DFT-PBEsol gives hexagonal tungsten carbide (at 7.5 GPa) a lattice constant a of 2.880 Å, a lattice constant c of 2.813 Å, a density of 16.09 g/cm³, a mean distance to the nearest neighbour of 2.178 Å, a shortest distance from W to its first shell of neighbours of 2.178 Å and a longest distance from W to its first shell of neighbours of 2.178 Å. Measurements on WC (P-6m2) at ambient pressure find a density of 15.6 g/cm³ (298 K). Measurements on WC (α, hexagonal, P-6m2) at ambient pressure find a = 2.906, c = 2.839 Å.
DFT (LDA) predicts that MnSiSb2 (P3m1, #156) has a lattice constant a of 3.952 Å, a lattice constant c of 7.493 Å, a density of 5.350 g/cm³, a mean distance to the nearest neighbour of 2.558 Å and a shortest distance between two atoms of 2.543 Å.
DFT-PBEsol predicts that cadmium mercury telluride (CdHgTe2) (R3m, #160) has a lattice constant a of 4.611 Å, a lattice constant c of 22.53 Å, a density of 6.824 g/cm³ and a mean distance to the nearest neighbour of 2.819 Å.
rev-vdW-DF2 predicts that graphite (carbon) (P63/mmc, #194) (-1.2% biaxial strain in the (0001) plane) has a lattice constant a of 2.436 Å, a lattice constant c of 6.564 Å, a density of 2.366 g/cm³, a mean distance to the nearest neighbour of 1.406 Å, a shortest distance from C to its first shell of neighbours of 1.406 Å and a longest distance from C to its first shell of neighbours of 1.406 Å. In experiments on unstrained C (graphite, P63/mmc), a = 2.461, c = 6.708 Å (300 K, pyrolytic graphite) and the density is 2.26 g/cm³ (298 K).
DFT-PBEsol gives CdZnGe4O10 (Amm2, #38) (-1.6% biaxial strain in the (001) plane) a lattice constant a of 9.939 Å, a lattice constant b of 3.518 Å, a lattice constant c of 10.22 Å, a density of 5.841 g/cm³, a mean distance to the nearest neighbour of 1.880 Å and a shortest distance from Zn to its first shell of neighbours of 1.952 Å.
DFT-PBE gives GeSiO4 (Cc) (-0.8% biaxial strain in the (001) plane) a lattice constant a of 5.077 Å, a lattice constant b of 8.809 Å, a lattice constant c of 8.528 Å, a density of 2.870 g/cm³, a shortest distance from O to its first shell of neighbours of 1.635 Å and a strain normal to the (001) plane of 0.194 %.
DFT-PBEsol gives B2AsSb (P-4m2) a lattice constant a of 3.535 Å, a lattice constant c of 5.021 Å, a density of 5.777 g/cm³, a mean distance to the nearest neighbour of 2.140 Å, a shortest distance from Sb to its first shell of neighbours of 2.228 Å and a longest distance from Sb to its first shell of neighbours of 2.228 Å.
DFT-PBEsol gives 2H-silicon carbide (P63mc, #186) (+1.2% uniaxial strain along [0001]) a lattice constant a of 3.074 Å, a lattice constant c of 5.111 Å, a density of 3.183 g/cm³, a mean distance to the nearest neighbour of 1.887 Å, a shortest distance from C to its first shell of neighbours of 1.887 Å and a longest distance from C to its first shell of neighbours of 1.914 Å. When unstrained SiC (2H wurtzite, P63mc) is measured, the density is 3.2 g/cm³ (single crystal, X-ray density, X-ray diffraction). When unstrained SiC (α, hexagonal, P63mc) is measured, a = 3.082, c = 5.039 Å.
rev-vdW-DF2 gives indium incorporated on the molybdenum sublattice (InMo) in tungsten molybdenum telluride (WMoTe4) (P-6m2, #187) (1 in 4) a lattice constant a of 3.551 Å, a lattice constant c of 14.53 Å, a mean distance from the doped site to its 6 nearest neighbours of 2.970 Å and a change in volume per atom of 4.036 %.
DFT-PBEsol gives L12 Ni3Ge (Pm-3m, #221) (at 12 GPa) a lattice constant a of 3.468 Å, a density of 9.901 g/cm³, a mean distance to the nearest neighbour of 2.452 Å, a shortest distance from Ni to its first shell of neighbours of 2.452 Å, a longest distance from Ni to its first shell of neighbours of 2.452 Å and a change in volume of -4.759 %. When Ni3Ge (ordered Cu3Au type, Pm-3m) at ambient pressure is measured, a = 3.57 Å.
DFT-PBEsol predicts that scandium gold germanide (ScAuGe) (P63mc, #186) (-0.5% biaxial strain in the (0001) plane) has a lattice constant a of 4.289 Å, a lattice constant c of 6.812 Å, a density of 9.627 g/cm³, a mean distance to the nearest neighbour of 2.650 Å, a shortest distance from Sc to its first shell of neighbours of 2.819 Å and a longest distance from Sc to its first shell of neighbours of 3.406 Å. As measured, unstrained ScAuGe (P63mc) has a = 4.308, c = 6.846 Å (X-ray diffraction).
DFT-PBEsol gives InAlN2 (R-3m) a lattice constant a of 3.075 Å, a lattice constant c of 15.27 Å, a density of 6.762 g/cm³ and a mean distance to the nearest neighbour of 2.139 Å.
DFT (r2SCAN) gives delafossite LaCuO2 (at 4 GPa) a lattice constant a of 3.795 Å, a lattice constant c of 16.81 Å, a density of 5.572 g/cm³, a mean distance to the nearest neighbour of 1.945 Å, a shortest distance from O to its first shell of neighbours of 1.789 Å and a longest distance from O to its first shell of neighbours of 1.789 Å. When LaCuO2 (R-3m) at ambient pressure is measured, a = 3.83, c = 17.1 Å (diffraction).
DFT-PBEsol gives ZrSiO4 (I41/amd) a lattice constant a of 6.618 Å, a lattice constant c of 5.986 Å, a density of 4.644 g/cm³ and a mean distance to the nearest neighbour of 1.715 Å. When it is measured, a = 6.59, c = 5.94 Å (zircon) and the density is 4.7 g/cm³ (α).
DFT-PBEsol gives rock-salt TiC (Fm-3m) a lattice constant a of 4.293 Å, a density of 5.027 g/cm³ and a mean distance to the nearest neighbour of 2.147 Å. In experiments on TiC (Fm-3m), a = 4.32 Å and the density is 4.94 g/cm³ (fcc).
DFT-PBEsol gives B2 nickel monoaluminide (Pm-3m, #221) (at 2.5 GPa) a lattice constant a of 2.849 Å, a density of 6.153 g/cm³, a mean distance to the nearest neighbour of 2.467 Å, a shortest distance from Al to its first shell of neighbours of 2.467 Å, a longest distance from Al to its first shell of neighbours of 2.467 Å and a change in volume of -1.434 %. As measured, NiAl (β, CsCl type, Pm-3m) at ambient pressure has a = 2.89 Å (298 K). As measured, NiAl (Pm-3m) at ambient pressure has a density of 5.86 g/cm³.